{"formula": "brannerite-type zinc metavanadate", "case": "missing vanadium atom, at the allowed chemical potentials that minimize its formation energy", "xc": "r2SCAN with HSE06 band edges", "remark": "further charges may be stable", "formation energy for EF in the middle of the band gap [eV]": 5.19}
{"formula": "Rb2ZnGeSe4", "sg": "I-42m", "xc": "r2SCAN", "lowest zone-centre optic mode frequency (negative when imaginary) [cm-1]": 52.98, "ε∞ (isotropic average)": 4.880, "long-wavelength refractive index n∞ averaged over polarisation directions": 2.209, "signed birefringence (nε − nω)": 0.298}
{"formula": "TiAu3", "sg": "Pmmn", "xc": "EAM (force field)", "remark": "without LO-TO splitting", "highest Γ-point phonon frequency [cm-1]": 187}
{"formula": "Rh2PtSn", "sg": "P4/mmm", "xc": "r2SCAN", "elastic shear modulus [GPa]": 94.5, "Young's modulus of elasticity [GPa]": 249, "Poisson's ratio σ": 0.32, "density [g/cm3]": 13.9, "K [GPa]": 224, "universal anisotropic index": 0.48}
{"formula": "Hf₂Co₂Zn₃", "sg": "C2/m", "xc": "r2SCAN", "theoretical band gap with SOC [eV]": 0.00}
{"formula": "Zr₅CSb₃", "sg": "P6₃/mcm", "xc": "PBEsol + SOC", "λ": 0.60, "partial λ of the lowest three phonon branches relative to λ_tot [%]": 6, "superconducting Tc [K]": 3.1, "Tc^aniso [K]": 3.6, "McMillan Tc [K]": 3.5, "Tc (Allen-Dynes) [K]": 3.6}
{"formula": "Mg₂MnNb₂O₈", "sg": "C2/c", "case": "at T = 600 K", "xc": "r2SCAN+U", "phonon thermal conductivity [W/mK]": 2.8, "lattice thermal conductivity κ_pure of isotopically pure material [W/mK]": 2.8, "phonon thermal conductivity for a grain size of 100 nm [W/mK]": 2.5, "lattice contribution to the thermal diffusivity [mm²/s]": 0.83, "isochoric heat capacity Cv [MJ/(m³ K)]": 3.35, "heat-capacity-weighted anharmonic phonon linewidth as a percentage of frequency": 4.2}
{"formula": "rocksalt potassium bromide", "sg": "Fm3̄m", "case": "+3% [111] uniaxial strain", "xc": "HSE06", "theoretical electronic band gap [eV]": 5.5, "observed": "unstrained KBr (Fm-3m): band gap 7.4 eV"}
{"formula": "ordered Mg₀.₅Hg₀.₅SiP₂", "sg": "I4̄", "case": "at T = 600 K", "xc": "r2SCAN", "median free path ℓ of the phonons that carry heat [nm]": 36, "median phonon group velocity (heat-carrying modes) [km/s]": 2.5, "median phonon scattering time for heat-carrying modes [ps]": 17}
{"formula": "Sr₄CdTl₃", "sg": "I4/mmm", "xc": "r2SCAN", "(ρλ)_max (worst transport axis) [×10⁻¹⁶ Ω m²]": 18.6}
{"formula": "AgInTeSe", "sg": "R3m", "xc": "r2SCAN+rVV10", "remark": "may be too low, without LO-TO splitting", "highest phonon frequency ω_max [cm-1]": 186}
{"formula": "CaYAuTe₂Se", "sg": "Cmcm", "xc": "r2SCAN+rVV10", "ΔE(VB1–VB2) [eV]": 0.00}
{"formula": "Cs₂CaCl₄", "sg": "I4/mmm", "xc": "PBEsol", "remark": "without LO-TO splitting", "highest Γ-point phonon frequency [cm-1]": 281}
{"formula": "TiSnS₃Se", "sg": "Pm", "case": "two-dimensional structure, layer count 1", "xc": "PET-OMat-S+D3(BJ) (machine-learned potential)", "energy of cleavage [J m⁻²]": 0.4}
{"formula": "Sc₂IrAg", "sg": "Fm3̄m", "xc": "r2SCAN", "electron-phonon resistivity at 300 K [μΩ·cm]": 12}
{"formula": "Ni₃Sb on an AlSb(001) substrate", "xc": "r2SCAN", "interface energy E_int [J m⁻²]": 0.47}
{"formula": "MgGa₂", "sg": "P6₃/mmc", "xc": "r2SCAN", "average volume per atom [Å3/atom]": 18, "observed": "volume 19.01 Å³/atom (diffraction)"}
{"formula": "Ni₄Rh₄Ga", "sg": "I4/mmm", "xc": "r2SCAN", "mean imaginary dielectric constant ε₂ due to interband transitions at wavelengths of 800 to 2500 nm": 76}
{"formula": "AgZnPS4", "sg": "I-4", "case": "(100) surface", "xc": "r2SCAN+rVV10", "surface ionization energy [eV]": 6.3}
{"formula": "molybdenum diphosphide", "sg": "Cmc2₁", "xc": "PBEsol+DMFT", "theoretical electronic band gap [eV]": 0.0, "observed": "band gap 0 eV (orthorhombic Cmc21, metallic, no gap)"}
{"formula": "C₁₆H₁₄N₂O₄Zn", "sg": "P1̄", "xc": "r2SCAN+rVV10 shifted to the HSE06 gap", "direct absorption onset at α = 1 μm⁻¹ [eV]": 4.81, "theoretical absorption threshold measured from the band-gap energy [eV]": 0.31, "direct absorption onset at α = 10 μm⁻¹ [eV]": 5.50, "α_dir(589 nm) [per μm]": 0.00, "ideal solar cell efficiency for a 0.5 μm thick absorber with direct absorption only [%]": 0.0}
{"formula": "half-Heusler VRuSb", "case": "start: r²SCAN", "xc": "G0W0 from r2SCAN", "minimum over k of Ec(k) − Ev(k) in r2SCAN-based G0W0 [eV]": 1.33, "energy of the minimum direct gap above Eg in r²SCAN-based G₀W₀ [eV]": 0.90}
{"formula": "NiC₄O₄·6H₂O", "sg": "P2₁/c", "xc": "r2SCAN+U+rVV10", "ΔE_hull [meV atom⁻¹]": 120, "density [g/cm3]": 2.06}
{"formula": "Hf₂ON₂", "sg": "C2/c", "xc": "HSE06", "theoretical smallest direct band-gap energy Eg,dir [eV]": 3.52, "theoretical band gap with SOC [eV]": 3.37, "theoretical direct gap Eg,dir with spin-orbit coupling included [eV]": 3.51}
{"formula": "cubic strontium fluoride", "sg": "Fm3̄m", "xc": "PBE0", "aggregate shear modulus [GPa]": 34.7, "aggregate Young's modulus [GPa]": 89.4, "isotropic Poisson's ratio": 0.287, "elastic tensor component C11 [GPa]": 124, "elastic tensor component C12 [GPa]": 43.0, "elastic tensor component C13 [GPa]": 43.0, "observed": "shear modulus 35 GPa (cubic, polycrystal, 293 K), Young's modulus 88 GPa (298 K), Poisson's ratio 0.29 (cubic, polycrystal, 293 K), C11 124.8 GPa (298 K, ultrasonic pulse superposition), C12 43.05 GPa (fluorite, single crystal, 300 K, ultrasonic)"}
{"formula": "Na₃BeAlSi₂O₈", "sg": "P2₁2₁2", "xc": "r2SCAN shifted to the HSE06 gap", "direct absorption onset at α = 1 μm⁻¹ [eV]": 7.20, "theoretical absorption threshold measured from the band-gap energy [eV]": 0.98, "direct absorption onset at α = 10 μm⁻¹ [eV]": 7.83, "α_dir(589 nm) [per μm]": 0.00, "ideal solar cell efficiency for a 0.5 μm thick absorber with direct absorption only [%]": 0.0}
{"formula": "Fe₁₀Si", "case": "(100)-oriented film, thickness: approx. 10 Å", "xc": "BLYP", "magnetization M [μ_B/atom]": 2.1}
{"formula": "Ta₂CoNi₃", "sg": "R3̄m", "xc": "PBEsol", "remark": "without LO-TO splitting", "highest Γ-point phonon frequency [cm-1]": 409}
{"formula": "α-quartz-type GaAsO4", "sg": "P3121", "case": "Si on As's site, in the growth that favours it most", "xc": "r2SCAN with HSE06 band edges", "remark": "further charges may be stable", "defect formation energy at the valence band maximum (q = 0) [eV]": 1.86, "defect formation energy at the valence band maximum (q = -1) [eV]": 4.38}
{"formula": "Ta2VSnSe8", "sg": "P3m1", "xc": "HSE06", "theoretical electronic band gap [eV]": 0.0}
{"formula": "Sr₄P₂O(101) (I4/mmm)/LiTaO₃(112̄0) (R3c)", "xc": "r2SCAN+rVV10", "work of separation (WoS) [J m⁻²]": 1.74, "minimum interfacial distance [Å]": 1.90, "interface dipole barrier [eV]": -2.65}
{"formula": "AgCd₂GaS₄(100) (Pmn2₁)/AlAs(110) (F4̄3m) interface", "xc": "r2SCAN+rVV10 with HSE06 band edges", "VBM of the film relative to the substrate [eV]": -0.651, "CBM of the film relative to the substrate [eV]": -0.405}